DFT results

1. Ca2LaInN [P4/mmm]: r2SCAN+rVV10 average Bader charge of Ca 1.33 e, average Bader charge of La 1.39 e, average Bader charge of In -2.09 e, average Bader charge of N -1.96 e
2. wurtzite GaN [P63mc], Ge on Ga's site next to O on N's site: HSE06 binding energy Eb for (Ge_Ga–O_N)^{2+} from Ge_Ga^{1+} + O_N^{1+} (isolated defects minus complex) -0.85 eV, binding energy Eb for (Ge_Ga–O_N)^{0} from Ge_Ga^{1+} + O_N^{1+} + 2 e⁻ (isolated defects minus complex) 0.32 eV
3. RbK2UBr6 [R3]: r2SCAN+U mean Rb Bader volume 29.6 Å³, mean K Bader volume 22.8 Å³, mean U Bader volume 23.2 Å³, mean Br Bader volume 46.2 Å³
4. sinoite (disilicon dinitride oxide), substitutional gallium impurity at the silicon site, in the growth regime where the defect forms most readily: r2SCAN with HSE06 band edges (remark: further charges may be stable) defect formation energy at the valence band maximum (q = 0) 2.81 eV, defect formation energy at the valence band maximum (q = -1) 4.23 eV
5. Fe8Ag [I4/mmm], biaxially strained by -3.6% in the (001) plane: PBEsol N(E) within ~0.2 eV of EF 0.928 states/eV per atom, spin polarization around the Fermi energy -10.00 %, largest local magnetic moment (spin contribution) 2.429 Bohr magnetons, E_strained − E_unstrained 14.94 meV atom⁻¹, ⟨σ∥⟩ (tension positive) -6.011 GPa
6. Rb2WF7 [C2/c]: r2SCAN+U VB1–VB2 splitting in the spin channel of the VBM 0.00 eV, energy distance to the opposite-spin VBM 2.48 eV
7. Rb2InI3 [C2/m]: r2SCAN+rVV10 band center ε_5p − E_VBM of occupied I states -1.54 eV
8. B2 ZrRu [Pm-3m]: optB86b-vdW formation enthalpy -0.66 eV/atom [experiment: formation enthalpy -0.712 eV/atom (calorimetry)]
9. LiMgB2 [R3m]: r2SCAN net magnetic moment μ 0.00 Bohr magnetons per atom
10. GdRu2B2 [Fddd]: PBEsol majority-spin plasma energy 1.9 eV, majority-spin density of states at the Fermi level 0.17 per eV per atom, electron-phonon coupling strength in the majority-spin channel 0.49, transport EPC parameter in the majority spin channel 0.51, minority-spin plasma energy 2.0 eV, Fermi-level DOS of minority-spin electrons 0.14 per eV per atom
11. half-Heusler MnPtSb: r2SCAN atomic volume 20.0 Å³ per atom [experiment: volume 19.86 Å³/atom (diffraction)]
12. ordered Hg0.8Zn0.2S [I-4m2], same cell size and shape as Cd4ZnS5: TASK calculated energy band gap 0.78 eV
13. Zr4Ti3NbGe4 [I-42m]: r2SCAN N(E) within ~0.4 eV of EF 0.696 states/eV per atom, highest Gamma-point phonon wavenumber of the calculated cell 327.7 cm-1, energy of mixing ΔE_mix (reference states: ZrTiGe and ZrNbGe, both in space group P4/nmm) -5.059 meV atom⁻¹
14. Bi6WO12 [R-3], Sn on Bi's site, in the growth that favours it most: r2SCAN+rVV10 with HSE06 band edges defect formation energy at the valence band maximum (q = +1) -0.58 eV, defect formation energy at the valence band maximum (q = -1) 3.69 eV
15. PdCr2O6 [Pnnm]: r2SCAN+U formation enthalpy -1.51 eV/atom
16. TlAlF4 [I4/mcm]: r2SCAN hull distance 0.0 meV atom⁻¹, cohesion energy 4.79 eV/atom, D_calc 6.19 g/cc, ΔHf (incl. SOC) -3.226 eV/atom [experiment: TlAlF4 (phase not stated): density 6.1 g/cm³]